The measured electron affinity of cobalt is 0.66 eV. The electron affinity of nickel is 1.16 eV. In the gas phase, copper has an electron affinity of 1.24 eV as a free atom. Zinc has no positive electron affinity: its atomic anion is unbound. Gallium's electron affinity is 0.30 eV. Tables give the electron affinity of germanium as 1.23 eV.